Simulation summary

According to r²SCAN, Cu2Pd3Si (Cmmm, orthorhombic) has a states at the Fermi level of 0.31 per eV per atom.
At the r2SCAN+rVV10 level, P4/mbm YB4(110) on P63/mmc Hf(10-10) shows a work of separation of 4.20 J/m², a shortest distance across of 2.33 Å and a contact potential of 0.77 eV.
According to r²SCAN, Cu3Ni (P2/m, monoclinic) has a formation energy of 0.1 eV/atom.
At the HSE06 with spin–orbit coupling level, the interface of GaAsSb (Sb fraction 0.4375) with AlAs, coherently strained to (001)-oriented GaAs0.5625Sb0.4375 shows an electron barrier from the first layer into the second of 0.121 eV, a hole barrier from the first layer into the second of 0.865 eV, a computed first layer's gap of 0.706 eV and a computed second layer's gap of 1.69 eV.
At the r2SCAN and r2SCAN+rVV10 level, As2SSe2 (R3m, rhombohedral) shows a refractive indices for light polarised (across c) of 5.515 and a refractive indices for light polarised (along c) of 3.592. In the lab, As2SSe2 (amorphous) shows a refractive index of 2.7 (at 1550 nm).
According to r²SCAN, AlFe6Si (P4/mmm, tetragonal) has an absorption of a small sphere in water (400 to 700 nm) of 16 μm²/μm³ and an absorption of a small sphere in water (700 to 1350 nm) of 6.6 μm²/μm³.
At the mBJ level, alpha-germanium selenide shows a computed smallest direct gap of 1.161 eV. Experimentally, it has a smallest direct gap of 1.15 eV (single crystal, room-temperature absorption).
At the r2SCAN+rVV10 level, a film of tetragonal ZrAl3 (101) on cubic BaF2 (110) (remark: this method failed a lab check: work of separation) shows a work of separation of 0.71 J/m².
According to r²SCAN, Au2Rh2V (I4/mmm, tetragonal) has a site moments (V) of 0.82 μB and a site moments (Rh) of -0.04 μB.
At the r2SCAN+rVV10 with HSE06 band edges level, Sn (100) in contact with Ca-ended CaSnO3 (010) shows an electron barrier of 0.349 eV.
According to r²SCAN, Ag3BiMg4 (R-3m, rhombohedral) has a bulk modulus of 54 GPa.
According to r²SCAN, chalcopyrite copper gallium sulfide (I-42d, tetragonal) has a refractive indices for light polarised (across c) of 2.728 and a refractive indices for light polarised (along c) of 2.719. When it is measured, the refractive index is 2.436 (single crystal, at 10600 nm, in the basal plane) and the refractive index is 2.4311 (at 10000 nm, along c).